First-principles data

Q: What does DFT (LDA) give for MgCaAuAg (space group No. 216)?
A: The computed band gap is 0.0 eV.

Task: estimate the DFT-r2SCAN result for Y3RuGe3 (space group No. 12).
Answer: unscreened plasma energy of free electrons 2.35 eV, least unscreened plasma energy over polarisations 2.17 eV, lowest plasmon 15.84 eV, sunlight absorbed by an opaque piece 52 %, daylight through a 10 nm film 32 % and width of hyperbolic range 0.00 eV

Q: What does DFT-r2SCAN give for CuHfTiS4 (space group No. 74)?
A: The quadrupole coupling size (Hf) is 271 MHz, the highest NQR line (Hf) is 55.2 MHz, the field gradient Vzz (Ti) is -2.04 ×10²¹ V/m², the field gradient's asymmetry (Ti) is 0.73, the quadrupole coupling size (Ti) is 12.2 MHz and the highest NQR line (Ti) is 2.46 MHz.

Task: estimate the HSE06 on a learned potential's paths result for Ca vacancy (V_Ca) diffusion in triclinic CaSi2O5 (ion charge: 2, path: the easiest).
Answer: migration barrier 3.02 eV

Task: estimate the r2SCAN+rVV10 result for Ba5Bi2O2 (space group No. 123).
Answer: distance to the next valence band 0.00 eV

Q: What does r2SCAN+rVV10 with HSE06 band edges give for a Mg substitutional on La (MgLa) in TlLaGeSe4 (space group No. 61) (in the growth limit that most favours this defect)?
A: The formation energy with Fermi level in mid gap is 0.55 eV.

Task: estimate the DFT-r2SCAN result for CuP2S6 (space group No. 15).
Answer: states at the Fermi level per eV per atom of its element (Cu 3d) 0.89, states at the Fermi level per eV per atom of its element (P 3p) 0.025 and states at the Fermi level per eV per atom of its element (S 3p) 0.51

Q: What does DFT-r2SCAN give for PtSc6Se3S2 (space group C2/m)?
A: The plasma frequency is 2.55 eV, the rms Fermi velocity is 3.08 ×10⁵ m/s, the resistivity times mean free path is 25.2 ×10⁻¹⁶ Ω m², the lowest plasma frequency is 1.95 eV, the highest plasma frequency is 2.99 eV and the resistivity times mean free path along best axis is 19.5 ×10⁻¹⁶ Ω m².

Q: What does DFT-r2SCAN give for Zn5STe4 (space group Imm2)?
A: The energy of formation is -0.6 eV/atom.

Task: estimate the PBEsol+D3(BJ) result for a N substitutional on O (NO) (site 2 of 2) in LiLa2AuO2Te2 (space group No. 115) (1 of 8 replaced).
Answer: computed widest gap near the Fermi level 1.201 eV and computed gap between filled and empty levels 0.000 eV

Q: What does HSE06 + spin-orbit coupling give for CaCuScTe3 (space group No. 11)?
A: The undoped Seebeck coefficient (best conducting, 600 K) is -21 μV/K, the undoped Seebeck coefficient (best conducting, 900 K) is -31 μV/K, the undoped Seebeck coefficient (second, 600 K) is -218 μV/K, the undoped Seebeck coefficient (second, 900 K) is -160 μV/K, the undoped Seebeck coefficient (third, 600 K) is 435 μV/K and the undoped Seebeck coefficient (third, 900 K) is 359 μV/K.

Task: estimate the DFT-r2SCAN result for melt-quenched amorphous Si-Zr-Ca-O-N (cation ratio Si:Zr:Ca = 73:20:7, N/(N+O) = 0.42) (remark: a learned potential made the glass).
Answer: static dielectric constant 9.727

Task: estimate the DFT-r2SCAN result for ErCo3B2 (space group No. 191).
Answer: net moment without 4f moments 0.27 μB per formula unit, magnetisation without 4f moments 0.049 T and spin polarisation at Fermi level percent without 4f moments -5

Task: estimate the r2SCAN+rVV10 result for C12H16ClCuN4O5 (space group No. 2).
Answer: quadrupole coupling size (Cl) 1.85 MHz and highest NQR line (Cl) 1.03 MHz

Q: What does DFT-r2SCAN give for ZrCu2Zn3 (space group No. 191)?
A: The shear modulus is 72.1 GPa, the Young's modulus is 183 GPa, the Poisson ratio is 0.27, the density is 7.91 g/cm³, the hydrostatic bulk modulus is 132 GPa and the universal anisotropy index is 0.06.

Task: estimate the PBEsol + spin-orbit coupling result for LaMg2Sb2 (space group No. 164).
Answer: plasma energy 3.2 eV, root mean square Fermi speed 0.51 ×10⁶ m/s, coupling weighted logarithmic mean phonon energy 10 meV, coupling weighted root mean square phonon energy 13 meV, lambda times mean square phonon energy 60 meV² and phonon energy below which half of lambda lies 9.8 meV

Task: estimate the DFT-r2SCAN result for HfZrAg3 (space group No. 129).
Answer: elastic constant (C11) 154 GPa, elastic constant (C12) 119 GPa, elastic constant (C13) 99.3 GPa, elastic constant (C33) 174 GPa, elastic constant (C44) 66.4 GPa and elastic constant (C66) 97.8 GPa

Q: What does r2SCAN+U give for PbMo3(BO3)4 (space group No. 5)?
A: The electron density of states mass is 9.9 m_e, the effective density of conduction states at 300 K is 7.8e+20 per cm³, the distance to the next conduction band of its spin is 1.10 eV, the hole mass is 11 m_e, the hole density of states mass is 11 m_e and the effective density of valence states at 300 K is 9.7e+20 per cm³.

Task: estimate the DFT-r2SCAN result for Mg2CrIr5B2 (space group No. 127).
Answer: states at Fermi level with spin-orbit coupling 0.20 per eV per atom and cohesive energy with spin-orbit coupling 5.58 eV/atom

Task: estimate the DFT-HSE06 result for CsRb3P2F10 (space group No. 25).
Answer: computed smallest direct gap 5.709 eV, shear modulus (Hill average) 6.76 GPa, Young's modulus (Hill average) 17.86 GPa, Poisson's ratio (Hill average) 0.320, longitudinal speed of sound in a polycrystal 2.796 km/s and transverse speed of sound in a polycrystal 1.438 km/s

Task: estimate the HSE06 + spin-orbit coupling result for electrons in the conduction band of V2MoO8 (space group No. 12).
Answer: Seebeck coefficient at 900 K (doping 1e+18 per cm³) -394 μV/K, Seebeck coefficient at 900 K (doping 1e+19 per cm³) -311 μV/K and Seebeck coefficient at 900 K (doping 1e+20 per cm³) -122 μV/K

As measured, Pd3In (I4/mmm) has a formation enthalpy of -212.6 kJ/mol (powder, 320 K, liquid-tin solution calorimetry).
Task: estimate the DFT-r2SCAN result for Pd3In (space group No. 221).
Answer: energy of formation -0.5 eV/atom

Task: estimate the DFT-PBEsol result for TaW2Mo (space group No. 6).
Answer: lowest optical phonon at the zone centre (negative if imaginary) 145.8 cm⁻¹, electron-phonon coupling constant λ 0.176 and electrons' mean free path at 300 K 26.12 nm

Task: estimate the DFT-HSE06 result for NaAcTe2O8 (space group I-4).
Answer: computed least direct gap 4.29 eV, computed band gap with spin-orbit coupling 4.25 eV and computed least direct gap with spin-orbit coupling 4.25 eV